DFT results

Task: estimate the DFT (PBE) result for antifluorite Li2S in Fm-3m.
Answer: polycrystalline shear modulus in the Voigt-Reuss-Hill approximation 32.90 GPa, Young's modulus (Voigt–Reuss–Hill average) 77.82 GPa, C11 84.14 GPa, C12 19.23 GPa and C44 33.20 GPa

Task: estimate the MACE-MPA-0 (machine-learned potential) result for Ti3MoAl2N2 in P3m1.
Answer: polycrystalline shear modulus in the Voigt-Reuss-Hill approximation 111.2 GPa, Young's modulus (Voigt–Reuss–Hill average) 276.1 GPa, C11 305.2 GPa, C12 89.31 GPa, C13 120.0 GPa and C33 343.6 GPa

Q: What does DFT (PBEsol) give for tetragonal strontium cadmium oxide (SrCdO₂) in P4/mmm?
A: The polycrystalline shear modulus in the Voigt-Reuss-Hill approximation is 58.87 GPa, the Young's modulus (Voigt–Reuss–Hill average) is 150.2 GPa, the highest Γ-point phonon frequency of the simulation cell is 407.1 1/cm, the energy of mixing ΔE_mix (reference states: CdO and SrO, both in space group Fm-3m) is 35.47 meV/atom, the Poisson's ratio (Voigt–Reuss–Hill average) is 0.276 and the longitudinal wave velocity of the polycrystalline aggregate is 5.429 km/s.

Task: estimate the PET-MAD-S 1.6 (machine-learned potential) result for Hf2TiSi3 in P-3m1.
Answer: polycrystalline shear modulus in the Voigt-Reuss-Hill approximation 47.15 GPa, Young's modulus (Voigt–Reuss–Hill average) 125.7 GPa, C11 192.9 GPa, C12 67.92 GPa, C13 115.9 GPa and C33 145.8 GPa

Q: What does DFT (PBE) give for rock-salt CsCl in Fm-3m?
A: The polycrystalline shear modulus in the Voigt-Reuss-Hill approximation is 6.07 GPa, the Young's modulus (Voigt–Reuss–Hill average) is 15.65 GPa, the total energy with respect to the CsCl structure type is -47.33 meV/atom, the Poisson's ratio (Voigt–Reuss–Hill average) is 0.288 and the longitudinal wave velocity of the polycrystalline aggregate is 2.538 km/s.
In the lab, CsCl (CsCl structure, Pm-3m) shows a longitudinal speed of sound of 2.839 km/s (polycrystal, derived from elastic constants and density, VRH average). In the lab, CsCl (Pm-3m) shows a shear modulus of 10.1 GPa. In the lab, CsCl (cubic, Pm-3m) shows a Young's modulus of 25 GPa (293 K, polycrystal average from single-crystal data) and a Poisson's ratio of 0.27 (polycrystal, 293 K).

Q: What does PET-OMAD-S (machine-learned potential) give for B1 HfN (pressure: 3 GPa)?
A: The polycrystalline shear modulus in the Voigt-Reuss-Hill approximation is 160.7 GPa, the Young's modulus (Voigt–Reuss–Hill average) is 400.7 GPa, the C11 is 602.3 GPa, the C12 is 94.69 GPa, the C44 is 117.3 GPa and the Poisson's ratio (Voigt–Reuss–Hill average) is 0.247.
Experimentally, HfN (Fm-3m) at ambient pressure has a C11 of 679 GPa (295 K, neutron scattering) and a C12 of 119 GPa (295 K, neutron scattering). Experimentally, HfN (cubic, Fm-3m) at ambient pressure has a shear modulus of 202 GPa and a Poisson's ratio of 0.25. Experimentally, HfN (rock salt, Fm-3m) at ambient pressure has a Young's modulus of 498 GPa (orientation average from single-crystal elastic constants) and a C44 of 150 GPa.

Task: estimate the DFT (PBE) result for IrRhAl2 in P4/mmm.
Answer: polycrystalline shear modulus in the Voigt-Reuss-Hill approximation 95.87 GPa, Young's modulus (Voigt–Reuss–Hill average) 250.1 GPa, highest Γ-point phonon frequency of the simulation cell 335.7 1/cm, Poisson's ratio (Voigt–Reuss–Hill average) 0.304, longitudinal wave velocity of the polycrystalline aggregate 5.663 km/s and transverse sound velocity vt of the polycrystalline aggregate 3.002 km/s

Q: What does DFT (PBEsol) give for rhombohedral aluminum hydride (AlH₃) in R-3c (pressure: 6 GPa)?
A: The polycrystalline shear modulus in the Voigt-Reuss-Hill approximation is 59.82 GPa, the Young's modulus (Voigt–Reuss–Hill average) is 137.7 GPa, the C11 is 133.9 GPa, the C12 is 12.41 GPa and the C13 is 37.11 GPa.

Q: What does PET-OMAD-S (machine-learned potential) give for tetragonal magnesium tin germanide (Mg₄SnGe) in P4/mmm?
A: The polycrystalline shear modulus in the Voigt-Reuss-Hill approximation is 28.24 GPa, the Young's modulus (Voigt–Reuss–Hill average) is 69.99 GPa, the highest Γ-point phonon frequency of the simulation cell is 293.6 1/cm, the energy of mixing ΔE_mix (reference states: Mg₂Ge and Mg₂Sn, both in space group Fm-3m) is 14.28 meV/atom, the Poisson's ratio (Voigt–Reuss–Hill average) is 0.239 and the longitudinal wave velocity of the polycrystalline aggregate is 4.920 km/s.

Task: estimate the PET-OMAD-S (machine-learned potential) result for B2 YZn in Pm-3m.
Answer: polycrystalline shear modulus in the Voigt-Reuss-Hill approximation 30.30 GPa, Young's modulus (Voigt–Reuss–Hill average) 77.68 GPa, C11 83.12 GPa, C12 47.38 GPa, C44 43.17 GPa and Poisson's ratio (Voigt–Reuss–Hill average) 0.282
Experiment gives it a C11 of 94 GPa, a C12 of 46.5 GPa (single crystal, single-crystal measurement) and a C44 of 47.3 GPa (single crystal, single-crystal measurement).

Q: What does PET-OMat-S (machine-learned potential) give for trigonal intermetallic Ir₂RhAg in P3m1?
A: The polycrystalline shear modulus in the Voigt-Reuss-Hill approximation is 87.69 GPa, the Young's modulus (Voigt–Reuss–Hill average) is 231.0 GPa, the C11 is 398.9 GPa, the C12 is 148.5 GPa, the C13 is 123.2 GPa and the C33 is 322.6 GPa.

Q: What does DFT (PBEsol) give for aluminum arsenide (AlAs) (+1.5% axial strain in the [110] direction)?
A: The polycrystalline shear modulus in the Voigt-Reuss-Hill approximation is 39.45 GPa, the Young's modulus (Voigt–Reuss–Hill average) is 99.65 GPa, the strain energy Es is 1.628 meV/atom, the σ (uniaxial, tension positive) is 1.528 GPa and the Poisson's ratio (Voigt–Reuss–Hill average) is 0.263.
Measurements on unstrained AlAs (F-43m) find a shear modulus of 44 GPa, a Young's modulus of 116 GPa and a Poisson's ratio of 0.27.

Q: What does MACE-MPA-0 (machine-learned potential) give for orthorhombic CdZnGe₄O₁₀ in Amm2?
A: The polycrystalline shear modulus in the Voigt-Reuss-Hill approximation is 50.89 GPa, the Young's modulus (Voigt–Reuss–Hill average) is 135.8 GPa, the Poisson's ratio (Voigt–Reuss–Hill average) is 0.334, the longitudinal wave velocity of the polycrystalline aggregate is 6.080 km/s, the transverse sound velocity vt of the polycrystalline aggregate is 3.036 km/s and the Debye characteristic temperature from elastic data is 445.3 K.

Q: What does PET-OMAD-S (machine-learned potential) give for hexagonal intermetallic Ru₂MoNi in P-6m2?
A: The polycrystalline shear modulus in the Voigt-Reuss-Hill approximation is 106.5 GPa, the Young's modulus (Voigt–Reuss–Hill average) is 282.9 GPa, the C11 is 419.7 GPa, the C12 is 218.3 GPa, the C13 is 176.9 GPa and the C33 is 479.1 GPa.

Task: estimate the MACE-MPA-0 (machine-learned potential) result for orthorhombic intermetallic AgCuIn₂ in Pmm2.
Answer: polycrystalline shear modulus in the Voigt-Reuss-Hill approximation 8.55 GPa, Young's modulus (Voigt–Reuss–Hill average) 23.96 GPa, Poisson's ratio (Voigt–Reuss–Hill average) 0.401, longitudinal wave velocity of the polycrystalline aggregate 2.508 km/s, transverse sound velocity vt of the polycrystalline aggregate 1.020 km/s and Debye characteristic temperature from elastic data 126.2 K

Task: estimate the DFT (PBEsol) result for rock-salt LaAs in Fm-3m.
Answer: polycrystalline shear modulus in the Voigt-Reuss-Hill approximation 41.90 GPa, Young's modulus (Voigt–Reuss–Hill average) 105.1 GPa, C11 168.6 GPa, C12 22.67 GPa, C44 28.41 GPa and highest Γ-point phonon frequency of the simulation cell 153.5 1/cm

Q: What does DFT (PBEsol) give for 2H-LiNbS₂?
A: The polycrystalline shear modulus in the Voigt-Reuss-Hill approximation is 62.97 GPa, the Young's modulus (Voigt–Reuss–Hill average) is 152.6 GPa, the C11 is 204.6 GPa, the C12 is 54.07 GPa and the C13 is 40.00 GPa.

Task: estimate the MACE-MPA-0 (machine-learned potential) result for rhombohedral Ga₂PAs in R-3m (at the lattice parameters of Al₂PAs).
Answer: polycrystalline shear modulus in the Voigt-Reuss-Hill approximation 46.05 GPa, Young's modulus (Voigt–Reuss–Hill average) 120.7 GPa, C11 165.4 GPa, C12 70.49 GPa, C13 83.93 GPa and C33 146.4 GPa

Task: estimate the DFT (PBEsol) result for cubic strontium boride (SrB₆) in Pm-3m.
Answer: polycrystalline shear modulus in the Voigt-Reuss-Hill approximation 112.3 GPa, Young's modulus (Voigt–Reuss–Hill average) 270.4 GPa, C11 430.2 GPa, C12 13.43 GPa, C44 72.29 GPa and Poisson's ratio (Voigt–Reuss–Hill average) 0.204

Q: What does PET-OMAD-S (machine-learned potential) give for Ca3Ga3SnGe2H3 in R3?
A: The polycrystalline shear modulus in the Voigt-Reuss-Hill approximation is 30.69 GPa, the Young's modulus (Voigt–Reuss–Hill average) is 76.68 GPa, the highest Γ-point phonon frequency of the simulation cell is 1217 1/cm, the energy of mixing ΔE_mix (reference states: CaGaGeH and CaGaSnH, both in space group P3m1) is 6.141 meV/atom, the Poisson's ratio (Voigt–Reuss–Hill average) is 0.249 and the longitudinal wave velocity of the polycrystalline aggregate is 4.449 km/s.

Task: estimate the PET-OMAD-S (machine-learned potential) result for tetragonal GaBSb₂ in P-4m2.
Answer: polycrystalline shear modulus in the Voigt-Reuss-Hill approximation 38.17 GPa, Young's modulus (Voigt–Reuss–Hill average) 96.72 GPa, C11 125.2 GPa, C12 28.55 GPa, C13 50.78 GPa and C33 113.1 GPa

Task: estimate the PET-OMAD-S (machine-learned potential) result for ZnTe in F-43m.
Answer: polycrystalline shear modulus in the Voigt-Reuss-Hill approximation 23.45 GPa, Young's modulus (Voigt–Reuss–Hill average) 60.69 GPa, C11 69.01 GPa, C12 39.19 GPa, C44 31.76 GPa and Poisson's ratio (Voigt–Reuss–Hill average) 0.294
As measured, it has a shear modulus of 23.4 GPa, a Young's modulus of 61.1 GPa, a C11 of 72.2 GPa (cubic), a C12 of 40.9 GPa (cubic), a C44 of 31.15 GPa (cubic, single crystal, 298 K, constant E) and a Poisson's ratio of 0.3 (isotropic average of measured elastic constants).

Task: estimate the DFT (PBEsol) result for cubic cesium sodium fluoride (Cs₃NaF₄) in Pm-3m.
Answer: polycrystalline shear modulus in the Voigt-Reuss-Hill approximation 12.14 GPa, Young's modulus (Voigt–Reuss–Hill average) 31.78 GPa, highest Γ-point phonon frequency of the simulation cell 181.0 1/cm, Poisson's ratio (Voigt–Reuss–Hill average) 0.308, longitudinal wave velocity of the polycrystalline aggregate 3.210 km/s and transverse sound velocity vt of the polycrystalline aggregate 1.690 km/s

Q: What does DFT (PBEsol) give for beta-cristobalite SiO₂ in I-42d (pressure: 4 GPa)?
A: The polycrystalline shear modulus in the Voigt-Reuss-Hill approximation is 28.73 GPa, the Young's modulus (Voigt–Reuss–Hill average) is 68.00 GPa, the C11 is 82.22 GPa, the C12 is -18.83 GPa and the C13 is 33.33 GPa.
When SiO2 (amorphous, fused quartz) at ambient pressure is measured, the shear modulus is 31 GPa (293 K). When SiO2 (amorphous, vitreous silica) at ambient pressure is measured, the Young's modulus is 72 GPa.